Simulation summary

We ran DFT-PBEsol on As₃BiMg₆ (Cm) and found that its formation energy is -0.49 eV per atom.
When Cs3HfTe3I (P63) is calculated with r2SCAN+rVV10, the formation energy is -1.35 eV per atom.
When Co₃O₈V₂ (C2/m) is calculated with r2SCAN+U, the formation energy is -1.92 eV per atom.
When Na4Lu3FeO8 (C2/m) is calculated with r2SCAN+U, the formation energy is -2.78 eV per atom.
We ran DFT-r2SCAN on Y5Co2Te2 (Cmcm) and found that its formation energy is -0.78 eV per atom.
We ran DFT (LDA) on Ta2MoN3 (P-6m2) and found that its formation energy is -1.31 eV per atom.
We ran DFT-r2SCAN on CuP₂ScZn (P3̄m1) and found that its formation energy is -0.80 eV per atom.
When ordered Hf₀.₇₅Ti₀.₂₅N (Pm3̄m) is calculated with DFT-PBE, the formation energy is -1.85 eV per atom.
We ran DFT-r2SCAN on Ti2NbCN2 (I4/mmm) and found that its formation energy is -1.48 eV per atom.
When ordered Mg₀.₅Zn₀.₅P (P4/mmm) is calculated with DFT-r2SCAN, the formation energy is -0.06 eV per atom.
When K3Mn2NiP3 (P4/nmm) is calculated with DFT-r2SCAN, the formation energy is -0.61 eV per atom.
When Al₃CdZr₃ (P6̄m2) (no spin) is calculated with DFT-r2SCAN, the formation energy is -0.33 eV per atom.
We ran DFT-PBE on WO3 (P6mm) and found that its formation energy is -2.16 eV per atom. Experimentally, WO3 (monoclinic, P21/c) has a formation enthalpy of -842.7 kJ/mol (298 K).
When Gd2PdCd (Fm-3m) is calculated with DFT-PBE, the formation energy is -0.54 eV per atom.
When F₆KLiTi (Cmcm) is calculated with r2SCAN+U, the formation energy is -3.46 eV per atom.
When SrEuSe2 (P63mc) is calculated with DFT-r2SCAN, the formation energy is -2.29 eV per atom.
When HgO₄W (C2/c) is calculated with r2SCAN+D4, the formation energy is -1.73 eV per atom. When it is measured, the formation enthalpy is -937 kJ/mol (298 K).
When IrNi (P3̄m1) is calculated with PET-OMat-S (machine-learned potential), the formation energy is 0.09 eV per atom.
When Co₂MnO₄Zn (R3̄m) is calculated with r2SCAN+U+rVV10, the formation energy is -1.50 eV per atom.
When F₆InTlZn₂ (Fm3̄m) is calculated with PBE0, the formation energy is -2.18 eV per atom.
We ran DFT-r2SCAN on GeHKSi (C2/m) and found that its formation energy is -0.18 eV per atom.
We ran PET-OMat-S (machine-learned potential) on ordered Sc₀.₅In₀.₅N (P3m1) and found that its formation energy is -0.83 eV per atom.
We ran DFT-r2SCAN on MgP₄SrZn₄ (C2/m) and found that its formation energy is -0.64 eV per atom.
We ran r2SCAN+rVV10 on N₄Nd₃Pa (Pm3̄m) and found that its formation energy is -1.68 eV per atom.
When UTeO6 (Cmcm) is calculated with HSE06+D3, the formation energy is -2.01 eV per atom.
When Na5LiSb2 (P4/nmm) is calculated with r2SCAN+rVV10, the formation energy is -0.57 eV per atom.
We ran DFT-r2SCAN on Co₃Ni (Pmmn) and found that its formation energy is -0.01 eV per atom.
We ran DFT-r2SCAN on B2 TiRu (Pm-3m) and found that its formation energy is -0.84 eV per atom. When it is measured, the formation enthalpy is -154 kJ/mol (by calorimetry).
When LiYPb (F-43m) is calculated with DFT-r2SCAN, the formation energy is -0.50 eV per atom.
When AlAs is calculated with DFT-r2SCAN, the formation energy is -0.63 eV per atom. Measurements on it find a formation enthalpy of -0.6027 eV/atom (zincblende, 300 K).
When AlMo₆S₈ (P1) is calculated with DFT-r2SCAN, the formation energy is -0.84 eV per atom.
We ran DFT-HSE06 on CoK₂O₃ (Cmce) and found that its formation energy is -1.34 eV per atom.